Simulation summary

r2SCAN predicts that PaCo2 [Fd-3m] has a ΔEf of -0.19 eV per atom. PBE gives SrGaSnH [P3m1] a volume of 23.0 Å3/atom. When it is measured, the volume is 22.59 Å³/atom (diffraction).